First-principles data

Formula & Symmetry & Functional & Result & experimental value \\
\hline
rhombohedral CrI₁₂Zr₆ & R-3 & DFT-HSE06 & calculated smallest valence-to-conduction band separation at the same k-point 1.62 eV; calculated band gap with SOC 1.57 eV; calculated smallest direct gap including spin–orbit coupling (SOC) 1.60 eV & - \\
tetragonal La₂O₁₀RbTaTi₂ & P4mm & DFT-r2SCAN & calculated smallest valence-to-conduction band separation at the same k-point 2.72 eV; calculated band gap with SOC 2.63 eV & - \\
InGeNbO6 & P42nm & DFT-HSE06 & calculated smallest valence-to-conduction band separation at the same k-point 3.72 eV; calculated band gap with SOC 3.72 eV & - \\
Tl2ZnSnTe4 & I-42m & DFT-HSE06 & calculated smallest valence-to-conduction band separation at the same k-point 0.85 eV; calculated band gap with SOC 0.68 eV & - \\
SiC & Pbca & DFT-r2SCAN & calculated smallest valence-to-conduction band separation at the same k-point 3.40 eV & SiC (cubic, F-43m): smallest direct gap 6.0 eV (300 K) \\
ilmenite-type O₃SnTi & R-3 & DFT-HSE06 & calculated smallest valence-to-conduction band separation at the same k-point 2.65 eV; calculated band gap with SOC 2.17 eV & band gap 1.82 eV (powder, diffuse reflectance) \\
tetragonal F₈KPaRb₂ & I-4m2 & DFT-HSE06 & calculated smallest valence-to-conduction band separation at the same k-point 6.78 eV; calculated band gap with SOC 6.60 eV; calculated smallest direct gap including spin–orbit coupling (SOC) 6.61 eV & - \\
trigonal O₉Sr₄Ta₂ & P-3c1 & DFT-HSE06 & calculated smallest valence-to-conduction band separation at the same k-point 5.78 eV; calculated band gap with SOC 5.78 eV; calculated smallest direct gap including spin–orbit coupling (SOC) 5.78 eV & O9Sr4Ta2 (cubic): band gap 4.81 eV (powder) \\